DFT results

Task: estimate the r²SCAN result for AlBr$_2$F (space group Cmc2$_1$).
Answer: cell volume per atom 35 Å3/atom

Task: estimate the r2SCAN+U result for LaBiNi2O6 (space group R3).
Answer: cell volume per atom 12 Å3/atom

Q: What does r²SCAN give for Li2IrH2 (space group I4/mmm)?
A: The cell volume per atom is 9 Å3/atom.

Task: estimate the GGA-PBE result for PdTe2 (space group P-3m1) (at 3 GPa).
Answer: cell volume per atom 24 Å3/atom
Measurements on PdTe2 (P-3m1) at ambient pressure find a volume of 23.90 Å³/atom (113 K, diffraction).

Q: What does r²SCAN give for CaCO$_2$(SO$_4$) (space group C2)?
A: The cell volume per atom is 15 Å3/atom.

Task: estimate the GGA-PBEsol result for TaVMoC$_2$ (space group R3m).
Answer: cell volume per atom 11 Å3/atom

Task: estimate the r²SCAN result for LiPt$_3$Sn$_2$ (space group P6/mmm).
Answer: cell volume per atom 20 Å3/atom

Q: What does r²SCAN give for Sc$_4$Pd$_3$Si$_5$ (space group Pm)?
A: The cell volume per atom is 16 Å3/atom.

Q: What does GGA-PBEsol give for InAlN$_2$ (space group R3m)?
A: The cell volume per atom is 13 Å3/atom.

Q: What does GGA-PBEsol give for Cd$_2$SeTe (space group R3m)?
A: The cell volume per atom is 31 Å3/atom.

Task: estimate the r²SCAN result for SrCdGe$_2$O$_6$ (space group C2/m).
Answer: cell volume per atom 14 Å3/atom

Q: What does vdW-DF2 give for Ti$_2$CN (space group P-6m2)?
A: The cell volume per atom is 12 Å3/atom.